First-principles data

When CPU2 in No. 194 is calculated with r2SCAN, the site magnetic moment (max.) is 1.85 μ_B, the net magnetization is 0.00 T, the absolute spin polarisation at the Fermi level is 0.0 % and the energy of the lowest non-ferromagnetic order relative to the ferromagnetic state is -39 meV per magnetic atom.
We ran HSE06@PBE on KLiNbO6Ta in No. 146 and found that its calculated bandgap is 4.69 eV.
When B20 CoSi in P213 is calculated with PBE, the V/N is 10.8 A^3/atom.
We ran r2SCAN on Sr3PbS4 in Pmmm and found that its electron effective mass is 0.28 m₀.
When rhombohedral La2MnNiO6 in No. 148 is calculated with r²SCAN+U, the electron effective mass is 1.29 m₀.
We ran r2SCAN on hexagonal La2O2S and found that its Debye average elastic wave velocity (vm) is 3.38 km s⁻¹, its maximum speed of sound in any direction is 5.69 km s⁻¹, its slowest speed of sound in any crystal direction is 2.83 km s⁻¹, its polycrystalline specific acoustic impedance ρv_L is 31.6 MRayl and its amorphous limit of the lattice thermal conductivity at 300 K from the Cahill model is 0.79 W/mK.
When InAlN2 in R3m (-1.5% biaxial strain in the (0001) plane) is calculated with PBEsol, the electron effective mass is 0.13 m₀.
When PbSnSeTe in R3m is calculated with PBEsol, the E_f is -0.40 eV atom⁻¹.
When Cl2HSc in No. 71 is calculated with HSE06, the calculated direct band gap is 3.87 eV.
We ran PBEsol on a neutral Ti-on-Hf antisite in HfTiN in Cmmm (24-atom cell) and found that its average DOS within approximately ±0.4 eV of the Fermi level is 0.492 states/eV per atom.
When Cl2CsRb in No. 51 is calculated with r2SCAN, the high-frequency dielectric constant ε∞ (r2SCAN) is 2.68.
We ran HSE06 on BaK2Nb2O7 in No. 139 and found that its calculated direct band gap is 3.23 eV.
We ran LDA on Cs2K4Au3S2 in Immm and found that its total magnetic moment per atom is 0.00 Bohr magnetons per atom.
When perovskite MnO3Ti is calculated with r²SCAN+U, the V/N is 10.4 A^3/atom. When MnO3Ti (R-3) is measured, the volume is 10.89 Å³/atom (diffraction).
When AgAu7Zn8 in No. 221 is calculated with PBE, the ρ is 12.91 g/cm³, the mean nearest-neighbour (NN) spacing is 2.755 angstrom, the lattice parameter along the a axis is 6.371 angstrom, the Ag–neighbour distance averaged over the 8 closest atoms is 2.767 angstrom and the Au–neighbour distance averaged over the 8 closest atoms is 2.757 angstrom.
When Ca2F7In in No. 39 is calculated with r2SCAN, the ρ is 4.44 g/cm³, the E_hull (compound itself excluded from the hull) is 12 meV atom⁻¹ and the E_coh is 4.93 eV atom⁻¹.
When H3RuY in No. 63 is calculated with PBEsol, the total magnetic moment per atom is 0.00 Bohr magnetons per atom.
When H2Na2O in No. 8 is calculated with r2SCAN, the ρ is 1.87 g/cm³ and the E_coh is 2.90 eV atom⁻¹.
When B2NaNbO6 in No. 148 (temperature: 300, grain: 20) is calculated with Boltzmann equation in PET-MAD, on a structure that the potential relaxed and DFT didn't, the Tr(κL)/3 at 300 K (BTE, ML interatomic potential) is 5.15 W/mK, the maximum directional lattice thermal conductivity κ_lat at T = 300 K (BTE with MLIP force constants) is 6.63 W/mK, the lowest directional lattice thermal conductivity at 300 K from the Boltzmann transport equation with a machine-learning interatomic potential is 2.19 W/mK, the lattice thermal conductivity anisotropy ratio κ_max/κ_min at 300 K (BTE, machine-learned potential) is 3.03, the average isotopically pure lattice thermal conductivity at 300 K (BTE, machine-learning potential) is 5.21 W/mK and the MLIP-predicted mean relative line width of the phonon modes at 300 K from the Peierls-Boltzmann equation is 2.8 %.
When Cu2PdSn in No. 187 is calculated with PBE, the average DOS within approximately ±0.2 eV of the Fermi level is 0.467 states/eV per atom and the mean carrier speed at the Fermi energy is 7.340 10⁵ m/s.
We ran r²SCAN+rVV10 on BiInS2 in No. 166 and found that its total magnetic moment per atom is 0.00 Bohr magnetons per atom.
We ran r²SCAN+rVV10 on BBaH5 in No. 216 and found that its V/N is 11.6 A^3/atom.
We ran r2SCAN on OsSbAs in Pmn21 and found that its ρ is 11.09 g/cm³, its E_hull (compound itself excluded from the hull) is 22 meV atom⁻¹ and its E_coh is 4.66 eV atom⁻¹.
We ran PBE on CsF3Tl in No. 225 and found that its V/N is 23.2 A^3/atom.